DFT results

LDA predicts that tetragonal ScYN2 (P-4m2) has a lowest ω_opt(Γ) (< 0 if imaginary) of 208.1 cm⁻¹.
PET-OMat-S (machine-learned potential) gives tetragonal TiNbHfN3 (I4mm) an atomic volume of 11 Å³ per atom.
MACE-MPA-0 (machine-learned potential) gives orthorhombic Al2B2Sb3P (Fmm2) a v_L (polycrystal) of 4.945 km s⁻¹, a speed of sound (shear waves, polycrystal) of 2.394 km s⁻¹ and a Debye temperature from elastic constants of 289.2 K.
r²SCAN gives Pb3WO6 (P1) a net magnetization of 0.0 Bohr magnetons per atom.
r²SCAN predicts that tetragonal LiRbS (P4/nmm) has an atomic volume of 24 Å³ per atom. In the lab, it shows a volume of 23.67 Å³/atom (diffraction).
GGA-PBEsol gives Li2Sb (Pmmn) (wavelength: 555, thickness: 10) a b* of -3, a C* of 9, a flat-surface absorptance averaged over the solar spectrum of 53 %, a bandwidth of hyperbolic dispersion of 1.74 eV and a difference in reflectivity between polarization directions at a wavelength of 555 nm of 15 points.
r²SCAN predicts that L21 AlZrPd2 has a density ρ of 8.30 g cm⁻³, a formation energy ΔE_cp relative to the most competing phases of 9 meV atom⁻¹, a cohesive energy (E_coh) of 5.20 eV atom⁻¹ and a N(E_F) of 0.64 per eV per atom.
r²SCAN predicts that Y3V2N6 (I4/mmm) has a density ρ of 5.60 g cm⁻³, a formation energy ΔE_cp relative to the most competing phases of -12 meV atom⁻¹, a cohesive energy (E_coh) of 6.16 eV atom⁻¹ and a N(E_F) of 0.21 per eV per atom.